## Hf6Nb2WIn3 (Cmmm)
AM05 results
calculated E_gap: 0.00 eV

## CsHgInF6 (P312)
GGA-PBEsol results
calculated E_gap: 2.98 eV

## ZrAu3 (Pmmn)
M06-SX results
calculated E_gap: 0.00 eV

## SrTiF6·2H2O (P21/c)
HSE results
calculated E_gap: 6.35 eV

## SrLa2Zn3 (P4/mmm)
HSE results
calculated E_gap: 0.00 eV

## ordered Cs0.75Rb0.25I (Cmmm)
DD-r2SCANH results
calculated E_gap: 6.51 eV

## Au2GaAlO4 (P-6m2)
r2SCAN+D4 results
calculated E_gap: 0.50 eV

## GaAl2N3 (P3m1), -1% [0001] uniaxial strain
r²SCAN results
calculated E_gap: 3.63 eV
experimental value: GaAl2N3 (alloy, P63mc): band gap = 4.87 eV (film, optical transmittance and reflectance)

## PtCoZnGa (F-43m)
GGA-PBEsol results
remark: not the ground state
calculated E_gap: 0.00 eV

## AlGa2PO7 (Cm)
HSE results
calculated E_gap: 6.02 eV

## HgSb2O6 (P-31m)
HSE results
calculated E_gap: 2.17 eV

## Ba7Ti2Nb4O21 (R-3m)
HSE results
calculated E_gap: 4.03 eV

## Sc6Pd3LiAg2 (Immm)
r2SCAN+D3(BJ)-ATM results
calculated E_gap: 0.00 eV

## RbWSbO6 (Ima2)
G0W0 with spin-orbit coupling results
calculated E_gap: 4.94 eV

## NpOI (P4/nmm)
HSE results
calculated E_gap: 2.82 eV

## Cu5Sn (C2/m)
r²SCAN results
calculated E_gap: 0.00 eV
experimental value: Cu5Sn (phase not stated): band gap = 0 eV (metallic, no gap)

## rhombohedral As, sheet, 1L
rVV10 results
calculated E_gap: 1.58 eV
experimental value: bulk As (grey amorphous): band gap = 1.2 eV (300 K)

## Rh3Ni3Ag2Al8 (P4/mmm), at the lattice parameters of Rh3Ni3Cu2Al8
GGA-PBEsol results
calculated E_gap: 0.00 eV

## RbBiZnTe3 (Cmcm)
HSE06+D3 results
calculated E_gap: 0.86 eV

## SrZnMnF6 (P312)
HSE results
calculated E_gap: 4.76 eV

## Ti8O13 (R-3)
HSE results
calculated E_gap: 0.54 eV

## AuInSe2 (R3m)
HSE results
calculated E_gap: 0.00 eV

## Cs2CuAuCl2Br4 (I4/mmm)
r²SCAN results
calculated E_gap: 0.57 eV

## Ru2GeAl (P4/mmm)
r²SCAN results
calculated E_gap: 0.00 eV